NbCoP2 (space group Pnma) by r2SCAN => interband imaginary permittivity ε″ at 3 eV 14, interband imaginary permittivity ε″ at 5 eV 15
orthorhombic CaRh2Al8 (space group Pbam) by r2SCAN => density of electronic states at ε_F 0.14 per eV per atom
Ni2Al5 (space group P63/mmc) by r2SCAN => CIELAB lightness 83, a* coordinate in CIELAB color space -3, yellowness (b*) 1, colour coordinate C* (CIELAB) 3
orthorhombic ZnAlON (space group Pmc2_1), temperature: 300, mass of: Al, mass: 69.7 by Boltzmann equation in r2SCAN, with Al's mass set to 69.7 => relative coherence contribution to the lattice thermal conductivity at room temperature (BTE, r2SCAN, one element's mass changed) 0.36 %, relative weight of four-phonon processes in the scattering of heat-conducting phonons at room temperature after changing the mass of one atomic species (r2SCAN Boltzmann transport) 6.8 %, mean free path Λ_50 at which the normalized cumulative κ_lat reaches 0.5 (r²SCAN BTE, one element's mass modified, T = 300 K) 175.7 nm, κ_L along a at room temperature (BTE, r2SCAN, one element's mass modified) 40.36 W/m-K, κ_L along b at room temperature (r2SCAN, phonon BTE, modified mass for one element) 26.49 W/m-K, lattice thermal conductivity along the c axis at room temperature (BTE, r2SCAN, one element's mass modified) 31.00 W/m-K
monoclinic K2SrP2O6 (space group C2/m) by r2SCAN => root-mean-square displacement of K along one axis at 0 K 0.063 Å, root-mean-square displacement of Sr along one axis at 0 K 0.040 Å, root-mean-square displacement of P along one axis at 0 K 0.043 Å, root-mean-square displacement of O along one axis at 0 K 0.068 Å
tetragonal Sc2InAl2 (space group P4/mbm) by r2SCAN => magnitude of C_Q(In) 55.6 MHz, maximum indium nuclear quadrupole resonance (NQR) frequency 9.27 MHz, V_zz(Al) -1.29 ×10²¹ V/m², electric field gradient asymmetry η at the aluminum nucleus 0.02, magnitude of C_Q(Al) 4.56 MHz, maximum aluminum nuclear quadrupole resonance (NQR) frequency 1.37 MHz
tetragonal MnAu5Zn4 (space group P4/mmm) by r2SCAN => density of states at the Fermi energy including spin-orbit interaction 0.28 per eV per atom
monoclinic Sr2NbMoO6 (space group C2/m) by r2SCAN+U => mean atomic volume 13.1 A^3/atom
trigonal Ga2InP3 (space group P3m1) by PBEsol => mass density 4.406 g cm⁻³, average nearest-neighbor distance 2.389 Å, lattice parameter a 3.944 Å, c-axis length 19.43 Å, mean distance between the indium site and the 4 closest atoms 2.492 Å
orthorhombic Ti2WAl9 (space group Fmmm) by r2SCAN+D3(BJ) => mean atomic volume 15.0 A^3/atom
triclinic C11H9F2N3O (space group P-1) by r2SCAN+rVV10 => energy spacing of the two uppermost valence bands 0.00 eV
wurtz-stannite Ag2CdSiS4, +1.6% (010) biaxial strain, out-of-plane dimension fixed by HSE06 => calculated bandgap 2.13 eV; vs experiment: unstrained Ag2CdSiS4 (Pmn21): band gap 2.56 eV (powder, diffuse reflectance)